Pr-Cu-Sn compound PrCu₂Sn₂ (P4/nmm); DFT (r2SCAN); energy of formation: -0.46 eV/atom
2H-WS2 (P63/mmc), +0.75% uniaxial strain along [11-20]; DFT (LDA); volume: 17.2 Å³/atom; vs expt.: unstrained WS2 (P63/mmc): volume 17.68 Å³/atom (diffraction)
KAlS2 (C2/c); r2SCAN+rVV10; volume: 25.9 Å³/atom
ScZnAlO4 (R3m); DFT (PBEsol); lowest optical phonon at the zone centre (negative if imaginary): 107.0 cm⁻¹; mean electronic relative permittivity: 4.106; lattice thermal conductivity across the c axis at 300 K: 18.85 W/(m K); mean lattice thermal conductivity at 300 K with a single isotope of each element: 16.27 W/(m K); long-wavelength refractive index (mean over directions): 2.026; birefringence (extraordinary less ordinary index): -0.054
Mn₃K₂Po₄ (Ibam); r2SCANh; band gap by r2SCANh: 2.27 eV; excess of the least direct gap over the band gap by r2SCANh: 0.07 eV
Ga₃Ni₆GeAs₂ (3 0 1) surface (Pmn2₁), no spin; DFT (r2SCAN); surface energy: 1.28 J/m2
Ti-Fe-Co compound Ti₆FeCo (I4/mmm); DFT (r2SCAN); reflectance (450 nm): 51 %; reflectance (550 nm): 53 %; reflectance (633 nm): 55 %; reflectance (650 nm): 55 %
K4P2S6 (P21/c); r2SCAN+rVV10; elastic constant (C11): 28.2 GPa; elastic constant (C12): 3.3 GPa; elastic constant (C13): 13.0 GPa; elastic constant (C22): 41.2 GPa; elastic constant (C23): 15.2 GPa; elastic constant (C33): 31.2 GPa